{"formula": "Cs2CuScCl6", "sg": "Fm-3m", "xc": "r²SCAN+rVV10", "highest nuclear quadrupole resonance frequency of chlorine [MHz]": 8.62}
{"formula": "LaV2Al20", "sg": "Fd-3m", "xc": "r²SCAN", "unscreened plasma frequency [eV]": 2.79, "RMS Fermi velocity [×10⁵ m/s]": 4.11, "ρ0 × λ [×10⁻¹⁶ Ω m²]": 28.3}
{"formula": "ZnPd2Al4", "sg": "Cmmm", "xc": "r²SCAN", "volume per atom [Å³ per atom]": 16}
{"formula": "antifluorite rubidium selenide", "sg": "Fm-3m", "xc": "r²SCAN", "bandgap (r2SCAN, SOC not included) [eV]": 2.25}
{"formula": "dimolybdenum carbide (Mo2C)", "sg": "Pbcn", "xc": "r²SCAN", "ω_max [1/cm]": 696, "mean phonon frequency [1/cm]": 332, "Debye temperature from the mean lattice vibrational frequency [K]": 636, "largest phonon DOS gap [1/cm]": 268, "energy of zero-point lattice vibrations [meV/atom]": 61.7, "specific heat at constant volume at 298 K [J g⁻¹ K⁻¹]": 0.288, "observed": "Debye temperature = 473 K (α, orthorhombic, calorimetric, counted per Mo atom only; nominal composition Mo0.65C0.35)"}
{"formula": "C6H16Ag2Br4N2", "sg": "P21/c", "xc": "r²SCAN+rVV10", "volume per atom [Å³ per atom]": 12, "observed": "volume = 12.17 Å³/atom (293 K, diffraction)"}
{"formula": "TiZr3SSe7", "sg": "P3m1", "xc": "r²SCAN+D3(BJ)", "E_f [eV atom⁻¹]": -1.5}
{"formula": "MgCd3SeTe3", "sg": "P3m1", "case": "uniaxial [11-20] strain of +0.75%", "xc": "HSE06", "frequency of the lowest Γ-point optical mode (negative values denote imaginary frequencies) [1/cm]": 26.02}
{"formula": "V5SiC2", "sg": "I4/mcm", "case": "(001) surface plane, Si termination above 2 V", "xc": "r²SCAN", "work function Φ [eV]": 5.0}
{"formula": "chalcopyrite silver gallium selenide", "case": "Br replacing Se, 1 out of 16", "xc": "HSE06", "calculated widest gap in the density of states around EF [eV]": 1.238, "calculated highest occupied to lowest unoccupied eigenvalue gap [eV]": 0.000, "observed": "undoped AgGaSe2 (I-42d): band gap = 1.7 eV (optical absorption edge)"}
{"formula": "Ba4SrIr", "sg": "C2/m", "xc": "r²SCAN", "calculated band gap including spin-orbit coupling [eV]": 0.00}
{"formula": "KPdPaTe3", "sg": "Cmcm", "xc": "r²SCAN+rVV10", "normalized first moment of the occupied Pa 5f projected density of states about the VBM [eV]": -1.28, "Te 5s orbital occupancy per atom": 1.7, "normalized first moment of the occupied Te 5s projected density of states about the VBM [eV]": -11.14, "Te 5p orbital occupancy per atom": 4.3, "normalized first moment of the occupied Te 5p projected density of states about the VBM [eV]": -2.79}